First-principles data

formula	space group	system	theory	remark	result	observed
CuPtO2	Pmna	at 300 K	r2SCAN	-	phononic part of the thermal conductivity for heat flow along the crystallographic a axis 56 W m⁻¹ K⁻¹; phonon thermal conductivity along b 41 W m⁻¹ K⁻¹; κ_L along c 54 W m⁻¹ K⁻¹	-
monoclinic Zr3O3N2	Cm, no. 8	N_{i} center	r2SCAN with HSE06 band edges	further charges may be stable	transition level ε(-1/-3) measured from the VBM 2.50 eV; transition level ε(-1/-3) measured down from the CBM 1.38 eV	-
orthorhombic RhNi5Mg6	Cmmm, no. 65	-	r2SCAN	-	log-log slope of magnetic moment versus volume 10.6; modulus of hydrostatic compression 102 GPa	-
Pt3Cu on amorphous ZrO2	-	-	r2SCAN with HSE06 band edges	a learned potential made the glass; doubtful	Schottky barrier to the valence band 2.97 eV	-
ScSnIO6	P312	-	MACE-MPA-0 (machine-learned potential)	-	mean atomic volume 12.7 Å³/atom	-
rhombohedral LaKS2 (11-20) surface	R-3m, no. 166	thickness t = 8.5 Å	HSE06	-	conduction band minimum below the vacuum level 1.58 eV	-
orthorhombic Mg2Cd2SSe3	Amm2, no. 38	-	CAM-B3LYP	-	mean atomic volume 26.7 Å³/atom	-
orthorhombic IrLuSi	Pnma, no. 62	-	r2SCAN	-	first-neighbor distance r(Ir–Si) 2.45 Å; first-neighbor distance r(Lu–Si) 2.86 Å	-
cubic Rh3TbC	Pm-3m, no. 221	-	r2SCAN	-	mean atomic volume 14.3 Å³/atom	-
rock-salt RbH	Fm-3m, no. 225	Sr_{Rb} center, equilibrated with the crystal's decomposition phases	r2SCAN+rVV10 with HSE06 band edges	-	defect formation energy ΔH_D,q (q = +1, E_F = E_V) -2.30 eV; defect formation energy ΔH_D,q (q = 0, E_F = E_V) 1.47 eV	-
triclinic C6H12N2O3	P-1, no. 2	-	r2SCAN+rVV10 shifted to the HSE06 gap	-	n(589 nm) at 56° from the a axis 1.56; n(589 nm) at 37° from the a axis 1.61; refractive index (589 nm, 40° from c) 1.69	-
monoclinic CoFe2Mn6	P2_1/m, no. 11	-	r2SCAN	-	mean atomic volume 13.0 Å³/atom	-
HgSbAs	R3m	(11-20) surface, 9.7 Å film	HSE06	-	calculated direct gap E_g,dir 0.601 eV	-
hexagonal Al3ZnNb2 (10-10) surface	P6_3/mmc, no. 194	thickness t = 13.3 Å	r2SCAN	-	surface energy σ 2.01 J m-2	-
monoclinic MnBaB2O5	P2_1/c, no. 14	-	r2SCAN+U	-	distance to the convex hull 0.0 meV/atom; crystal density 4.17 g/cm3	-
orthorhombic ScSe5	Cmcm, no. 63	-	r2SCAN+rVV10	-	d_NN(Se–Se) 2.32 Å; first-neighbor distance r(Sc–Se) 2.70 Å	-
Ca3Zn2Sn7	P2/m	-	r2SCAN	-	spectral position of the reflectivity minimum 530 nm; minimum reflectance of the dip 59 %	-
orthorhombic Al4Au4Zr3Hf	Imm2, no. 44	-	r2SCAN	doubtful: the cell and its end members may not have kept one structure	energy relative to the composition-weighted average of ZrAuAl and HfAuAl in their P-6m2 forms -8.769 meV/atom	-
Al2BiSb	I-42d	(101) surface, ending in half a plane of Bi over Al, from the bulk band edges	r2SCAN+rVV10	-	conduction band minimum below the vacuum level 3.45 eV	-
cubic In2Sc6N	Fm-3m, no. 225	-	r2SCAN	-	average partial charge on scandium by Bader partitioning 1.28 e; average partial charge on indium by Bader partitioning -2.45 e; average partial charge on nitrogen by Bader partitioning -2.13 e	-
Ta3NbV8	P3m1	-	r2SCAN	-	calculated band-gap energy 0.00 eV	-
orthorhombic SnTl2O3	Pnma, no. 62	-	HSE06 + spin-orbit coupling	-	undoped conductivity σ divided by scattering time τ at 900 K 0.00033 ×10¹⁸ per Ω m s	-
TiNbIr2	P4/mmm	-	PBEsol+DMFT at 600 K with a fixed double counting	-	proportion of states on the magnetic ions at the poorer edge of the DMFT band gap, defined as 0 if the gap is absent or set by a broad band 0.00 %	-
AgHg2InS4	Cm	-	r2SCAN+rVV10	-	lightness (L*) 56; CIE 1976 a* coordinate -1; b* coordinate in CIELAB colour space -2; C*_ab 3	-
rhombohedral La6SeCl8	R-3, no. 148	-	r2SCAN+rVV10	-	bare Drude plasma energy 2.96 eV; lowest unscreened intraband plasma energy over electric-field directions 0.28 eV; position of the lowest plasmon resonance 3.57 eV; optical transparency window width ΔE above the plasmon 2.12 eV; percentage of solar radiation absorbed by an opaque slab 50 %; T_lum (film thickness 10 nm) 48 %	-
SrTiO3(100) [Pm-3m] on a Bi2In4S9(001) [P2_1/m] substrate, lattice match 4	-	-	r2SCAN+rVV10	-	separation work 1.04 J m-2; minimum atom–atom distance between film and substrate 2.46 Å; interface dipole potential -0.139 eV	-
CdGeAsP	Cc	-	r2SCAN + spin-orbit coupling	-	SOC-induced split-off energy of the valence band 0.20 eV; valence-band spin splitting Δ_v 8 meV; valence-band linear Rashba/Dresselhaus spin-splitting coefficient 0.44 eV Å; spin splitting of the conduction band 0.00 meV; spin-splitting coefficient α_CB 0.34 eV Å	-
LaTiOsO6	P312	-	r2SCAN	-	cohesion energy calculated with SO coupling 6.35 eV atom⁻¹	-
C12H8IN3	P-1	-	r2SCAN+rVV10	-	mean atomic volume 10.9 Å³/atom	volume 11.20 Å³/atom (123 K, diffraction)
monoclinic OsTl2Cl4F2	C2/m, no. 12	-	r2SCAN+rVV10	-	average partial charge on thallium by Bader partitioning 0.81 e; average partial charge on osmium by Bader partitioning 1.83 e; average partial charge on chlorine by Bader partitioning -0.53 e; average partial charge on fluorine by Bader partitioning -0.66 e	-
Rb2AgAu3I8	C2/c	-	r2SCAN+rVV10 shifted to the HSE06 gap	-	n(589 nm) at 27° from the a axis 1.86; index of refraction along b at a wavelength of 589 nm 2.30; refractive index (589 nm, 15° from c) 2.15	-
Ba3HfIr2O9	P63/mmc	-	r2SCAN	-	bulk modulus 155 GPa	-